DFT results

Q: What does r²SCAN give for wolframite-type gallium orthotantalate [No. 13]?
A: The effective mass of electrons is 1.00 m_0.

Q: What does r2SCAN+rVV10 give for PbCN2 [Pnma]?
A: The formation enthalpy is 0.0 eV per atom.

Task: estimate the r2SCAN+rVV10 result for TlSbAs4S2 [Pc].
Answer: formation enthalpy -0.2 eV per atom

Q: What does r2SCAN+rVV10 give for TaOBr2 [No. 59]?
A: The volume is 23 Å³/atom.

Q: What does RPBE against the same mixture give for HgHfO3 [R-3c] (compare: mixture)?
A: The RPBE formation energy with respect to the mixture of competing phases is 116 meV/atom.

Task: estimate the r²SCAN result for Ni2MnTeO6 [No. 146].
Answer: total magnetic moment per atom 0.0 μ_B/atom

Task: estimate the MACE-MPA-0 (machine-learned potential) result for Ca2N [R-3m] (at 1 GPa).
Answer: volume 23 Å³/atom
In experiments on Ca2N (R-3m) at ambient pressure, the volume is 24.02 Å³/atom (298 K, diffraction).

Q: What does r2SCAN+rVV10 give for MgZn(OH)4 [No. 164]?
A: The ρ is 3.33 g/cm3, the energy relative to competing phases is 9 meV/atom and the atomisation energy per atom is 4.01 eV per atom.

Q: What does RPBE give for RuRh [No. 166]?
A: The mean density of states in a window of roughly ±0.2 eV centred on EF is 1.114 states/eV per atom and the average band velocity magnitude at EF is 5.754 10⁵ m/s.

Q: What does PBEsol give for Ti2Pt2GeSi [R3m] (remark: without LO-TO splitting)?
A: The ω_max(Γ) is 326 1/cm.

Task: estimate the HSE06 result for RbKInGa2 [No. 139].
Answer: calculated min. direct gap 0.59 eV

Q: What does PBE give for KNaZn2F6 [Fm-3m]?
A: The lowest ω_opt(Γ) (< 0 if imaginary) is -101.8 1/cm.

Task: estimate the r2SCAN+U result for monocalcium gallate [No. 227].
Answer: volume 12 Å³/atom
As measured, CaGa2O4 (P21/c) has a volume of 13.29 Å³/atom (diffraction).

Q: What does r²SCAN give for MgPtIn2 [No. 225]?
A: The ρ is 9.70 g/cm3, the atomisation energy per atom is 3.29 eV per atom and the DOS at EF is 0.53 per eV per atom.

Q: What does optB86b-vdW give for boron(III) fluoride [No. 152]?
A: The ρ is 2.09 g/cm3 and the energy relative to competing phases is -519 meV/atom.
Measurements on BF3 (phase not stated) find a density of 1.87 g/cm³ (143 K, solid, relative density).

Task: estimate the PET-OMat-S (machine-learned potential) result for cubic rhenium(VI) oxide (biaxially strained by -1.2% in the (001) plane).
Answer: E_strain 8.102 meV/atom and mean in-plane stress σ∥ (positive = tensile) -8.179 GPa

Task: estimate the HSE06@PBE result for GaAl3N4 [I-42m] (-4.5% biaxial strain in the (100) plane, other dimensions held).
Answer: calculated direct gap Eg,dir 4.611 eV
In the lab, Al0.75Ga0.25N (alloy, wurtzite, P63mc) shows a band gap of 5.25 eV (film, 300 K, deep-UV photoluminescence).

Task: estimate the r²SCAN result for BaAu4 [Cmcm].
Answer: total magnetic moment per atom 0.0 μ_B/atom

Q: What does r2SCAN+rVV10 give for Sb2SeS [P3m1]?
A: The ρ is 5.47 g/cm3, the atomisation energy per atom is 3.05 eV per atom and the DOS at EF is 0.02 per eV per atom.

Task: estimate the HSE06@PBE result for rock-salt barium monosulfide [No. 225] (biaxially strained by +2% in the (001) plane).
Answer: calculated E_gap 3.0 eV
Measurements on unstrained BaS (rock salt, Fm-3m) find a band gap of 3.8 eV (indirect).

Q: What does r²SCAN give for YGaGe [No. 109]?
A: The ρ is 6.22 g/cm3, the energy relative to competing phases is 31 meV/atom, the atomisation energy per atom is 4.32 eV per atom and the DOS at EF is 0.25 per eV per atom.

Q: What does r2SCAN+D4 give for SbAsO4 [No. 15]?
A: The ρ is 6.62 g/cm3 and the energy relative to competing phases is 105 meV/atom.

Q: What does PBE give for Li5CdSnBi [R3m]?
A: The total magnetic moment per atom is 0.0 μ_B/atom.

Q: What does PBEsol give for lanthanum scandium oxide [No. 11]?
A: The effective mass of electrons is 0.74 m_0.

Task: estimate the r²SCAN result for Hf2CdN [No. 194].
Answer: ρ 11.97 g/cm3, atomisation energy per atom 5.66 eV per atom and DOS at EF 0.333 per eV per atom

Q: What does VASP (PBEsol with hybrid band edges) give for WSe2–40% MoSe2 solid solution with 10^20.6 cm⁻³ Nb doping, grown at 1100 °C (anion share 0.65)?
A: The log₁₀ of the hole density in cm⁻³ is 20.60, the acceptor energy level is 0.142 eV and the supersaturation (μ − μ_sat) is -0.145 eV.

Task: estimate the r²SCAN result for WSnSe4 [No. 74].
Answer: calculated E_gap 0.0 eV

Q: What does PBEsol+D3 give for a free-standing 2D crystal of cadmium dichloride [No. 166] (1L)?
A: The cleavage energy is 0.2 J/m^2.

Q: What does PBEsol give for rock-salt potassium bromide [No. 225] (under an applied pressure of 3 GPa)?
A: The bulk modulus K is 29 GPa.
Measurements on KBr (NaCl structure, Fm-3m) at ambient pressure find a bulk modulus of 14.64 GPa (ultrasonic).

Task: estimate the r²SCAN result for Re6SiB2 [No. 60].
Answer: ρ 17.65 g/cm3, energy relative to competing phases 138 meV/atom, atomisation energy per atom 7.05 eV per atom and DOS at EF 0.42 per eV per atom

Q: What does r²SCAN give for Lu4Se5 [No. 87]?
A: The ρ is 8.35 g/cm3, the energy relative to competing phases is 11 meV/atom, the atomisation energy per atom is 5.31 eV per atom and the DOS at EF is 0.31 per eV per atom.

Q: What does rVV10 give for a free-standing 2D crystal of VNi3Te8 [No. 12] (1L)?
A: The work function is 4.8 eV.